When CH3Cl3Sn (Pnma) at ambient pressure is measured, the volume is 20.38 Å³/atom (293 K, diffraction). We ran rVV10 on CH3Cl3Sn (space group Pnma) (1 GPa) and found that its volume is 17.7 Å3/atom. We ran PBEsol on the tantalum vanadium oxide TaV5O12 (space group C2/m) and found that its volume is 10.1 Å3/atom. We ran GAM on the La-Au-Zn compound LaAu2Zn2 (space group I4/mmm) and found that its volume is 22.9 Å3/atom. We ran LDA on the Rh-Co-In-Al compound RhCoInAl (space group F-43m) and found that its volume is 13.6 Å3/atom. In the lab, CsNaS (P4/nmm) shows a volume of 30.43 Å³/atom (diffraction). We ran HSE06 on the cesium sodium sulfide CsNaS (space group P-6m2) and found that its volume is 32.6 Å3/atom. When AgNi(SO4)2 (space group R-3) is calculated with r²SCAN, the volume is 11.4 Å3/atom. We ran r2SCAN+rVV10 on Ba2SrIn2Se6 (space group C2/m) and found that its volume is 32.2 Å3/atom. When the copper cadmium indium selenide Cu2CdIn2Se5 (space group Cm) is calculated with r2SCAN+rVV10, the volume is 25.0 Å3/atom. When V2P (space group Pnma) is calculated with r²SCAN, the volume is 12.5 Å3/atom. When UBC (space group Cmcm) (+2.4% biaxial strain in the (001) plane) is calculated with HSE06, the volume is 11.8 Å3/atom. When the lithium vanadium telluride LiVTe2 (space group P3m1) is calculated with r²SCAN, the volume is 22.1 Å3/atom. When CsSrH2F (space group P4/mmm) ((001) in-plane biaxial strain of +3%) is calculated with PBEsol, the volume is 23.0 Å3/atom. When the zirconium tantalum nitride Zr4TaN4 (space group I4/m) is calculated with r²SCAN, the volume is 12.9 Å3/atom. When the cerium copper chloride CeCu3Cl8 (space group C2/m) is calculated with r2SCAN+rVV10, the volume is 22.9 Å3/atom. When RbCsMgBrCl3 (space group I4mm) ((001) in-plane biaxial strain of +2%) is calculated with PBEsol, the volume is 31.3 Å3/atom. We ran LDA on Ga6P2As3Sb (space group P-4m2) and found that its volume is 22.2 Å3/atom. In the lab, C6H10N4O (P-1) shows a volume of 10.34 Å³/atom (123 K, diffraction). When C6H10N4O (space group P-1) is calculated with r2SCAN+rVV10, the volume is 9.8 Å3/atom. We ran HSE06 on L12 NbRu3 (space group Pm-3m) (-0.8% biaxial strain in the (111) plane) and found that its volume is 14.1 Å3/atom. We ran r2SCAN+rVV10 on AgSbTeSe (space group Cm) and found that its volume is 27.3 Å3/atom. When PdSbAs (space group Pmn21) is calculated with optB88-vdW, the volume is 22.5 Å3/atom. When RbNaCeS3 (space group P21/m) is calculated with r2SCAN+rVV10, the volume is 26.9 Å3/atom. When the strontium copper oxide Sr2Cu2O5 (space group Pbam) is calculated with r²SCAN, the volume is 12.3 Å3/atom. When the Sc-Nb-Fe compound ScNbFe2 (space group Fm-3m) is calculated with r²SCAN, the volume is 14.9 Å3/atom. We ran r²SCAN on the Hf-Ni-Zn compound HfNi4Zn8 (space group I4/mmm) and found that its volume is 13.2 Å3/atom. We ran r2SCAN+rVV10 on the mercury tin selenide HgSn13Se26 (space group R-3) and found that its volume is 26.6 Å3/atom. When the strontium magnesium phosphide SrMg2P2 (space group P-3m1) (under uniaxial strain of +0.8% in the [0001] direction) is calculated with PBEsol, the volume is 22.9 Å3/atom. We ran PBEsol on Ba8CaZn7As8F8 (space group I-4m2) and found that its volume is 21.3 Å3/atom. When K2Ti4O9 (potassium tetratitanate) (space group C2/m) (8 GPa) is calculated with HSE06, the volume is 12.2 Å3/atom. We ran r²SCAN on Pb4Sn4SeTe7 (space group R3m) (6 GPa) and found that its volume is 29.6 Å3/atom. We ran r2SCAN+rVV10 on the scandium selenide Sc8Se3 (space group R-3m) and found that its volume is 23.1 Å3/atom. We ran r2SCAN+U on the strontium iron molybdenum oxide Sr3Fe2MoO9 (space group C2/m) and found that its volume is 12.2 Å3/atom. Experiment gives unstrained C5H5ClIN (P21/m) a volume of 14.63 Å³/atom (295 K, diffraction). When C5H5ClIN (space group P2_1/m) (under uniaxial strain of -0.75% in the [001] direction) is calculated with r2SCAN+D4, the volume is 14.1 Å3/atom.